- tetragonal GaAgSiSe4 (I-4), missing Si atom (V_Si): r²SCAN+rVV10 with HSE06 band edges (remark: further charges may be stable) (2+/1+) charge transition level above the VBM 0.76 eV, (2+/1+) charge transition level below the CBM 1.88 eV, (1+/0) charge transition level above the VBM 0.79 eV, (1+/0) charge transition level below the CBM 1.85 eV, (0/1-) charge transition level above the VBM 1.21 eV, (0/1-) charge transition level below the CBM 1.43 eV
- tetragonal AuAg3Pd4 (I4/mmm): r²SCAN mean net atomic charge of Pd from Bader analysis -0.08 e, mean net atomic charge of Ag from Bader analysis 0.17 e, mean net atomic charge of Au from Bader analysis -0.19 e
- monoclinic AlCuTe2 (P2_1/c): r²SCAN+rVV10 magnetic moment 0.0 μ_B/atom
- orthorhombic MgK2H3F (Immm), pressurized to 6 GPa: PET-MAD-S 1.6+D3(BJ) (machine-learned potential) cell volume per atom 13 A^3/atom
- VPtGa (I4mm), (110) surface, 7.8 Å film: HSE06 electronic density of states near the Fermi level (within about 0.2 eV) 0.555 states/eV per atom
- orthorhombic Ti2SnO (Cmmm): LDA electronic density of states near the Fermi level (within about 0.2 eV) 0.384 states/eV per atom, average electron speed at the Fermi level 3.763 10⁵ m/s
- orthorhombic BPBr6 (Pnma): r²SCAN+rVV10 formation energy from the elements -0.5 eV/atom
- orthorhombic AlCu2B2 (Cmmm): r²SCAN-L electronic density of states near the Fermi level (within about 0.4 eV) 0.295 states/eV per atom
- BaMg2Bi2(0001) [P-3m1] with a CaCl2(010) [Pnnm] overlayer: r²SCAN+rVV10 with HSE06 band edges hole barrier from CaCl2 into BaMg2Bi2 -4.69 eV, electron barrier from BaMg2Bi2 into CaCl2 1.78 eV
- LN-type SnZnO3, Cr substituting for Sn (Cr_Sn): r²SCAN with HSE06 band edges zero-phonon line for electron capture in charge state +1 1.68 eV, reorganization energy for electron capture by the q = +1 defect 0.75 eV, mean energy of the phonons coupled to electron capture by a center of charge +1 75 meV, lower bound to the Huang-Rhys S factor for electron capture at a centre in charge state +1 10.1, classical energy barrier to non-radiative electron capture by the defect in charge state +1 0.28 eV, free-to-bound emission peak (radiative electron capture, initial q = +1) 0.92 eV
- orthorhombic GaZnAu14 (Cmmm): r²SCAN magnitude of CQ(Ga) 3.63 MHz, maximum gallium nuclear quadrupole resonance (NQR) frequency 1.82 MHz
- triclinic Mo4Sm2O15 (P-1): r²SCAN Pugh ratio (K/G) 1.90, P-wave velocity VP 4.73 km s⁻¹, shear wave velocity 2.63 km s⁻¹, average speed of sound 2.93 km s⁻¹, Debye temperature (ΘD) 350 K, theoretical minimum κL 0.90 W m-1 K-1
- rock-salt SrO (Fm-3m): r²SCAN ε∞ (r2SCAN) 3.52 [experiment: electronic permittivity = 3.31 (NaCl type)]
- rhombohedral Ga2Mn3CrHf6N2 (R-3m), element: N, hole: whole: r²SCAN, with a whole hole (remark: may be 1 to 2 eV off in a magnet with no gap) N K-edge E0 (first inflection, FCH) 397.0 eV, position of the first N K-edge XANES peak (full core hole) 402.3 eV, energy of the strongest N K-edge peak (full core hole) 402.3 eV
- trigonal AlB5N6 (P3m1), biaxial ε∥ = -3.6%, (10-10) plane: PET-MAD-S 1.6 (machine-learned potential) strain-induced change in total energy 50.66 meV atom⁻¹, mean biaxial stress (tension positive) -36.41 GPa
- gamma-Ge3N4: r²SCAN+rVV10 bulk modulus B 252 GPa [experiment: bulk modulus = 296 GPa (γ)]
- tetragonal LuRbTe4 (P4/nbm): r²SCAN+rVV10 computed bandgap 0.2 eV
- TiNbGe (Pmm2): SevenNet-0 (machine-learned potential) lowest q = 0 optical phonon frequency ν_opt (minus sign if imaginary) 107.5 cm^-1
- triclinic SmMnSe2O6Cl (P-1): r²SCAN+U maximum phonon wavenumber 861 cm^-1, average phonon frequency ⟨ω⟩ 322 cm^-1, Debye temperature from the first moment of the phonon density of states 618 K, maximum phonon gap 142 cm^-1, ZPE 59.9 meV atom⁻¹, heat capacity per unit mass at constant volume and 298 K 0.439 kJ/(kg K)
- monoclinic C11H16NO5P (P2_1): r²SCAN+rVV10 computed smallest direct band-gap energy Eg,dir 4.39 eV
- orthorhombic Mo6VNb (Amm2): r²SCAN width of the energy range where the principal components of Re ε differ in sign 0.00 eV, mean interband ε″ (800–2500 nm) 35
- (100)-oriented A15 AuZr3 surface (Pm-3n), Zr-terminated, with Zr2Au beneath and, on the other side, Zr2Au-terminated, with Zr beneath: r²SCAN surface energy averaged over both terminations 1.87 J/m2, average tensile surface stress (τ11 + τ22)/2 1.9 N/m
- triclinic Al9Ni2Ti (P-1): PET-OMat-S (machine-learned potential) (remark: doubtful: the cell and its end members may not have kept one structure) mixing enthalpy with respect to C2/m NiAl3 and C2/m TiAl3 43.86 meV atom⁻¹
- Sr3V2O8 (C2): PET-OMAD-S (machine-learned potential) (remark: doubtful) cell volume per atom 14 A^3/atom [experiment: Sr3V2O8 (R-3m): volume = 14.10 Å³/atom (diffraction)]